DFT results

anti-La2O3-type Mg₃Sb₂ / PBEsol / isotropic shear modulus μ (Hill approximation): 18.96 GPa / VRH Young's modulus: 49.92 GPa / elastic tensor component C11: 76.40 GPa / elastic tensor component C12: 39.54 GPa / elastic tensor component C13: 23.98 GPa / elastic tensor component C33: 81.60 GPa; vs experiment: shear modulus 15.7 GPa (resonant ultrasound spectroscopy), Young's modulus 41 GPa (approximate value)
V₂OS₂ (space group I4/mmm, no. 139) / r2SCAN / calculated electronic band gap: 0.0 eV